F6Na2U (Immm) by r2SCAN => volume 13.8 Å³/atom; vs experiment: F6Na2U (P3): volume 13.01 Å³/atom (diffraction)
AlO2Tl (R32) by HSE06 => calculated band gap 3.47 eV